First-principles data

With HSE06 hybrid DFT, we obtain for ordered W0.5Mo0.5O2 in P-1 (remark: without scattering by spins) an a-axis lattice thermal conductivity at 300 K (BTE, HSE06) of 30.40 W m⁻¹ K⁻¹, a HSE06-BTE κl ∥ b at 300 K of 30.77 W m⁻¹ K⁻¹, a κL,c (300 K, BTE, HSE06) of 41.32 W m⁻¹ K⁻¹, an isotropic average of κl at 300 K in the absence of isotopic disorder (HSE06 Boltzmann transport calculation) of 34.45 W m⁻¹ K⁻¹ and a lattice thermal conductivity (LTC) along the highest-LTC direction, HSE06-BTE, 300 K of 41.52 W m⁻¹ K⁻¹.

Calculations on LiAlGe2Si5As2 in C2/m with HSE06 hybrid DFT yield an a-axis lattice thermal conductivity at 300 K (BTE, HSE06) of 3.57 W m⁻¹ K⁻¹, a HSE06-BTE κl ∥ b at 300 K of 19.55 W m⁻¹ K⁻¹, a κL,c (300 K, BTE, HSE06) of 18.53 W m⁻¹ K⁻¹, a HSE06 BTE mean free path Λ50 at 50% thermal conductivity accumulation at 300 K of 89.8 nm, an isotropic average of κl at 300 K in the absence of isotopic disorder (HSE06 Boltzmann transport calculation) of 14.39 W m⁻¹ K⁻¹ and a relative contribution of four-phonon processes to the scattering of heat-carrying modes at 300 K, from the Boltzmann transport equation with HSE06 of 17.2 %.

Calculations on perovskite neodymium gallium oxide with HSE06 hybrid DFT yield an a-axis lattice thermal conductivity at 300 K (BTE, HSE06) of 5.21 W m⁻¹ K⁻¹, a HSE06-BTE κl ∥ b at 300 K of 6.76 W m⁻¹ K⁻¹, a κL,c (300 K, BTE, HSE06) of 6.89 W m⁻¹ K⁻¹, a HSE06 BTE mean free path Λ50 at 50% thermal conductivity accumulation at 300 K of 48.5 nm, an isotropic average of κl at 300 K in the absence of isotopic disorder (HSE06 Boltzmann transport calculation) of 6.36 W m⁻¹ K⁻¹ and a relative contribution of four-phonon processes to the scattering of heat-carrying modes at 300 K, from the Boltzmann transport equation with HSE06 of 5.3 %. Measurements on it find a thermal conductivity of 6.8 W/(m K) (295 K, dc heated bar) and a thermal conductivity of 5.9 W/(m K) (295 K, dc heated bar).

With HSE06 hybrid DFT, we obtain for double perovskite Ba2NiMoO6 (remark: without scattering by spins) an a-axis lattice thermal conductivity at 300 K (BTE, HSE06) of 5.81 W m⁻¹ K⁻¹, a HSE06-BTE κl ∥ b at 300 K of 5.81 W m⁻¹ K⁻¹, a κL,c (300 K, BTE, HSE06) of 5.81 W m⁻¹ K⁻¹, an isotropic average of κl at 300 K in the absence of isotopic disorder (HSE06 Boltzmann transport calculation) of 5.88 W m⁻¹ K⁻¹ and a lattice thermal conductivity (LTC) along the highest-LTC direction, HSE06-BTE, 300 K of 5.81 W m⁻¹ K⁻¹.